Zr₂SbAs (space group R3m) was studied in r²SCAN, where its volume equals 22 Å^3/atom.
Within r2SCAN+U, Na3MnF6 (space group P-1) is found to have a volume of 12 Å^3/atom. When Na3MnF6 (P21/c) is measured, the volume is 12.55 Å³/atom (diffraction).
Within PBE, HfMoSi (space group P3m1) is found to have a volume of 18 Å^3/atom.
LiBaBi (space group P63/mmc) was studied in PET-OMAD-S (machine-learned potential), where its volume equals 32 Å^3/atom.
half-Heusler NbFeBi (space group F-43m) was studied in LDA, where its volume equals 18 Å^3/atom.
Within MACE-MPA-0 (machine-learned potential), O3-RhNaO₂ is found to have a volume of 11 Å^3/atom. When it is measured, the volume is 10.75 Å³/atom (diffraction).
CrRbSe₂ (space group R3̄m) was studied in r2SCAN+rVV10, where its volume equals 24 Å^3/atom.
Within r²SCAN, Fe₂KRb₂S₄ (space group Cmcm) is found to have a volume of 27 Å^3/atom.
Within PBE, Na₂B₂S₅ (space group Cmcm) is found to have a volume of 26 Å^3/atom. Measurements on Na2B2S5 (Pnma) find a volume of 21.45 Å³/atom (diffraction).
Within r²SCAN, Ni₂LuO₄ (space group I4₁/a) is found to have a volume of 10 Å^3/atom.
CrLiF₄ (space group Cmmm) was studied in HSE06, where its volume equals 11 Å^3/atom.
Within r²SCAN, CoZr₆As₂ (space group P6̄2m) is found to have a volume of 19 Å^3/atom.
Within r²SCAN, gamma-magnesium silver antimonide is found to have a volume of 24 Å^3/atom. Experimentally, MgAgSb (I-4c2) has a volume of 22.27 Å³/atom (diffraction).
TaSr₂TlO₆ (space group I4/m) was studied in r2SCANh, where its volume equals 14 Å^3/atom.
orthorhombic copper germanate was studied in r2SCAN+rVV10, where its volume equals 12 Å^3/atom. Measurements on it find a volume of 11.95 Å³/atom (diffraction).
brannerite-type zinc metavanadate was studied in r²SCAN, where its volume equals 11 Å^3/atom. Measurements on ZnV2O6 (C2) find a volume of 11.07 Å³/atom (diffraction).
Within r²SCAN, LiMg3PbBi (space group Pmm2) is found to have a volume of 26 Å^3/atom.
Within r²SCAN, HfK₂S₂F₂ (space group C2/m) is found to have a volume of 21 Å^3/atom.
CrFeMgO₄ (space group P4₁22) was studied in r²SCAN, where its volume equals 10 Å^3/atom.
Ca₈H (space group Fm3̄m) was studied in r²SCAN, where its volume equals 37 Å^3/atom.
Within r2SCAN+U, VScFe₂O₆ (space group R3) is found to have a volume of 11 Å^3/atom.
Within HSE06, Ge₂ON₂ (space group Cmc2₁) is found to have a volume of 14 Å^3/atom. Experiment gives it a volume of 13.68 Å³/atom (diffraction).
Within r²SCAN, Cd(HCO₂)₂ (space group Imm2) is found to have a volume of 12 Å^3/atom.
epsilon-iron oxyhydroxide was studied in r2SCAN+rVV10, where its volume equals 8 Å^3/atom. Experimentally, it has a volume of 8.19 Å³/atom (diffraction).